Pb2AlTaO6 (Fm-3m) | PBEsol | mean clamped-ion dielectric constant: 6.582 | average linear CTE at 300 K: 13.58 ppm/K | Grüneisen constant γ at 300 K: 2.771 | C_p at 300 K: 207.3 J/(mol K) | S(298.15 K): 262.7 J/(mol K) | isotropically averaged refractive index n(λ → ∞): 2.566
ordered SiSe0.5S1.5 (C2) | PBEsol | mean clamped-ion dielectric constant: 5.807 | average linear CTE at 300 K: 10.19 ppm/K | Grüneisen constant γ at 300 K: 0.488 | C_p at 300 K: 63.09 J/(mol K) | S(298.15 K): 78.57 J/(mol K) | isotropically averaged refractive index n(λ → ∞): 2.410
ScInNb2O8 (P2) | PBEsol | mean clamped-ion dielectric constant: 5.363 | average linear CTE at 300 K: 4.022 ppm/K | Grüneisen constant γ at 300 K: 0.772 | C_p at 300 K: 228.6 J/(mol K) | S(298.15 K): 220.0 J/(mol K) | isotropically averaged refractive index n(λ → ∞): 2.316
AlNbO4 (P2/c) | PBEsol | mean clamped-ion dielectric constant: 5.046 | average linear CTE at 300 K: 4.340 ppm/K | Grüneisen constant γ at 300 K: 0.903 | C_p at 300 K: 106.32 J/(mol K) | S(298.15 K): 86.22 J/(mol K) | isotropically averaged refractive index n(λ → ∞): 2.246; vs measured: AlNbO4 (C2/m): heat capacity = 98.88 J/(mol K) (polycrystal, 273 K, DSC)